DFT results

r²SCAN+U run on trigonal RbLiPuCl₆ in P-31c finished: spontaneous magnetization = 0.16 T
vdW-DF3-opt2 run on PrPt2 in Fd-3m finished: formation energy from the elements = -1.05 eV per atom
DFT (r2SCAN) run on ThSiO4 in P21/c finished: net magnetic moment μ = 0.00 μ_B/atom
DFT (r2SCAN) run on triclinic LaSe₂F in P-1 (remark: without LO-TO splitting) finished: maximum zone-center phonon frequency (no LO-TO splitting) = 349 cm⁻¹
DFT (r2SCAN) run on rhombohedral Ta₄Cr₉ in R-3m finished: rigidity modulus = 93.0 GPa, Young's modulus E = 245 GPa, Poisson's ratio (μ) = 0.32, crystallographic density D_x = 11.1 g/cc, bulk modulus (K) = 221 GPa, elastic anisotropy index Aᵁ = 0.11
vdW-DF-cx run on Sr2Ir3CuGe4 in C222, Al substituting for Ge (site 1 of 3), 1 in 12 (remark: doubtful: it includes the strain energy of another functional's geometry) finished: energy of substitution = -0.47 eV
r²SCAN+rVV10 run on Re2C in P63/mmc finished: modulus of elasticity in shear (isotropic) = 288 GPa, aggregate Young's modulus = 707 GPa, Poisson's ratio of a randomly oriented polycrystal = 0.228, c11 = 782 GPa, c12 = 240 GPa, c13 = 216 GPa
DFT-PBEsol run on ferroelectric LiTaO3 in R3c finished: total (electronic + ionic) dielectric constant = 40.5 [measured: static permittivity 43 (trigonal, single crystal)]
DFT (r2SCAN) run on tetragonal Pd₅AgZn₄ in P4/mmm finished: bulk modulus = 155 GPa
DFT (r2SCAN) run on tetragonal Y₂CoIr₃Ge₄ in P-4m2 finished: modulus of the Co atomic spin moment with SO coupling = 0.97 Bohr magnetons
DFT (r2SCAN) run on monoclinic RbAlP in C2/m finished: net magnetic moment μ = 0.00 μ_B/atom
hybrid DFT (HSE06) run on MgZn7O8 in Cm, Cl on O's site, site 2a at 0.28 0 0.67 (remark: further charges may be stable) finished: (+1/0) donor level above the valence band = 2.77 eV, (+1/0) donor level below the conduction band = 0.04 eV
hybrid DFT (HSE06) run on orthorhombic Cd₄SeS₃ in Pmn2₁, S_Cd center, Wyckoff position 2a (0, 0.82, 0.48) finished: (+2/+1) double donor level above the valence band = 0.31 eV, (+2/+1) double donor level below the conduction band = 1.74 eV, (+1/0) donor level above the valence band = 0.53 eV, (+1/0) donor level below the conduction band = 1.52 eV, (0/−1) acceptor level above the valence band = 1.64 eV, (0/−1) acceptor level below the conduction band = 0.41 eV
HSEsol run on monoclinic strontium magnesium tetrafluoride in P2₁ finished: atomic volume = 12.9 Å^3/atom [measured: volume 13.31 Å³/atom (298 K, diffraction)]
r²SCAN+rVV10 run on Fm-3m Rh(100) on P63mc GaN(11-20) finished: shortest interatomic distance across the interface = 2.08 angstrom, interface dipole potential = 0.290 eV
hybrid DFT (HSE06) run on monoclinic Rb₄AsH in C2/c finished: calculated direct band gap = 1.02 eV, calculated band-gap energy (incl. SOC) = 0.88 eV